RhCo3N (space group Pm-3m) by PBEsol+DMFT -> Sommerfeld constant 59.10 mJ/(mol K²)
Ta2CrFe (space group Pm-3m) by PBEsol+DMFT -> Sommerfeld constant 9.788 mJ/(mol K²)
VNbFe4 (space group F-43m), on the lattice of VReFe4 by PBEsol+DMFT -> Sommerfeld constant 47.766 mJ/(mol K²)
ZrMn2P2 (space group I4/mmm, No. 139) by PBEsol+DMFT -> Sommerfeld constant 12.780 mJ/(mol K²)
ruthenium diboride (RuB2) (space group Pmmn, No. 59) by PBEsol+DMFT -> Sommerfeld constant 1.482 mJ/(mol K²); vs measured: Sommerfeld coefficient 1.65 mJ/(mol K²) (from 0.085 to 3 K, from the heat capacity, on a polycrystal)
Zr4RuAlC2 (space group P-6m2, No. 187) by PBEsol+DMFT -> Sommerfeld constant 13.784 mJ/(mol K²)
Ir2NiGa (space group P4/mmm, No. 123) by PBEsol+DMFT -> Sommerfeld constant 8.524 mJ/(mol K²)
Rh2InP(100) (space group Pmmn, No. 59), film thickness 3.5 Å by PBEsol+DMFT -> Sommerfeld constant 4.092 mJ/(mol K²)